Simulation summary

Q: What does r2SCAN+rVV10 with HSE06 band edges give for the TlAgTe(100)/MgSc2S4(100) heterojunction?
A: The valence offset (film less substrate) is 1.97 eV and the conduction offset (film less substrate) is 0.24 eV.

Task: estimate the HSE06+SOC result for an AlAs/Ge0.9375Si0.0625 heterostructure (substrate: GaAs(110)) (remark: this method failed a lab check: barrier for electrons).
Answer: electron barrier from the first layer into the second -0.020 eV

Q: What does hybrid DFT (HSE06) give for rhombohedral Al3BP4 [#160]?
A: The computed band gap is 1.88 eV.

Task: estimate the r2SCAN+rVV10 result for hexagonal Cs3Zr2I9 [#194].
Answer: mean Bader basin volume (Cs) 40.5 Å³, mean Bader basin volume (Zr) 15.5 Å³ and mean Bader basin volume (I) 48.8 Å³

Task: estimate the DFT (r2SCAN) result for the amorphous Y0.8Al0.2O1.5/Si heterojunction (remark: a learned potential made the glass; this method failed its lab check).
Answer: insulator density 4.629 g/cm³ and insulator's optical permittivity 3.567

Task: estimate the SevenNet-0+D3(BJ) (machine-learned potential) result for dehydroxylated pyrophyllite (Al2Si4O11) (ε_biax = +2.25% in the (001) plane, all other strains zero).
Answer: lowest optical phonon at the zone centre (negative if imaginary) 83.03 cm⁻¹

Task: estimate the hybrid DFT (HSE06) result for H_i in tetragonal Cu2BeSnSe4 [#82].
Answer: transition level above valence band (+1/-1) 0.97 eV and transition level below conduction band (+1/-1) 0.23 eV

Q: What does DFT (r2SCAN) give for the Ag_Cd–P_Te pair in zinc blende cadmium telluride [#216]?
A: The transition level above valence band (-1/-2) is 0.65 eV.

Q: What does DFT (PBEsol) give for RuNbO4 [I41md]?
A: The bulk modulus is 252 GPa.

Task: estimate the r2SCAN+rVV10 result for hexagonal K2Mo3As3 [#187].
Answer: electrons per atom (filled shells, K 3p) 6.0, band centre from the Fermi level (filled shells, K 3p) -14.64 eV, electrons per atom (filled shells, Mo 4d) 5.2, band centre from the Fermi level (filled shells, Mo 4d) -2.25 eV, electrons per atom (filled shells, As 4s) 1.7 and band centre from the Fermi level (filled shells, As 4s) -10.62 eV

Task: estimate the DFT (r2SCAN) result for Pt(001) contact on GaAs(001) with Ga replaced by Be at the interface (1.56×10¹⁴/cm²) (remark: a nearly equal site gives another shift; a lone dopant may differ; an idealized interface; this method failed its lab check on Si and Ge).
Answer: energy relative to the main interface site (in place of Ga, in the interior of GaAs) 0.45 eV, energy relative to the main interface site (in place of Ga, in the seventh atomic layer of GaAs) 0.32 eV, energy relative to the main interface site (in place of Ga, in the third atomic layer of GaAs) 0.04 eV and energy relative to the main interface site (in place of Ga, in the first atomic layer of GaAs) 0.00 eV

Task: estimate the HSE06+D3 result for triclinic C5H6N2O4 [#2] (pressurized to 6 GPa).
Answer: computed band gap 4.55 eV

Task: estimate the r2SCAN+rVV10 result for trigonal ZrVAt6 [#162].
Answer: energy above hull 0.0 meV/atom, density 7.26 g/cm³ and formation energy with spin-orbit coupling -0.594 eV/atom

Q: What does DD-r2SCANH give for rhombohedral CaHgO2 [#166] (+4.5% axial strain in the [11-20] direction)?
A: The computed smallest direct gap is 5.252 eV.

Q: What does HSEsol give for rhombohedral In4Te3 (tetraindium tritelluride) [#166] (lattice fixed to that of Bi4Te3)?
A: The computed band gap is 0.00 eV.
When unstrained In4Te3 (Pnnm) is measured, the band gap is 0.46 eV.

Task: estimate the Boltzmann equation in the hybrid HSE06 result for tetragonal SrCrF4 [#140].
Answer: share of the lattice thermal conductivity that is tunnelling between modes at 300 K by the Boltzmann equation in HSE06 9.03 % and mean width of the phonons, as a share of their frequency, at 300 K by the Boltzmann equation in HSE06 3.35 %

Q: What does r2SCAN+U give for trigonal CsKWF6 [#163]?
A: The energy above hull is 36 meV/atom and the density is 3.80 g/cm³.

Q: What does DFT (r2SCAN) give for monoclinic Y3RhSi3 [#12]?
A: The field gradient Vzz (Rh) is 4.68 ×10²¹ V/m² and the field gradient's asymmetry (Rh) is 0.50.

Task: estimate the DFT (r2SCAN) result for tetragonal CaTi2Rh3 [#123].
Answer: nearest neighbours (Ti–Rh) 2.56 Å and nearest neighbours (Ca–Ca) 3.09 Å

Q: What does DFT (r2SCAN) give for Sr2Pd3In [P63/mmc]?
A: The plasma frequency is 3.93 eV, the rms Fermi velocity is 5.10 ×10⁵ m/s, the resistivity times mean free path is 17.8 ×10⁻¹⁶ Ω m², the lowest plasma frequency is 3.35 eV, the highest plasma frequency is 4.89 eV and the resistivity times mean free path along best axis is 13.1 ×10⁻¹⁶ Ω m².

Q: What does hybrid DFT (HSE06) give for Ca3AlN3 [P63/m]?
A: The computed band gap is 1.76 eV.

Q: What does DFT (r2SCAN) give for orthorhombic Ni5Pt2Si3 [#36]?
A: The nearest neighbours (Ni–Si) is 2.24 Å and the nearest neighbours (Pt–Si) is 2.37 Å.

Task: estimate the DFT (r2SCAN) result for Mn3RhS6 [R-3].
Answer: plasma frequency 1.41 eV, rms Fermi velocity 1.84 ×10⁵ m/s, resistivity times mean free path 51.1 ×10⁻¹⁶ Ω m², lowest plasma frequency 1.35 eV, highest plasma frequency 1.53 eV and resistivity times mean free path along best axis 45.3 ×10⁻¹⁶ Ω m²

Task: estimate the HSE06+D3 result for zircon-type europium orthovanadate.
Answer: spin moment of Eu 5.89 μB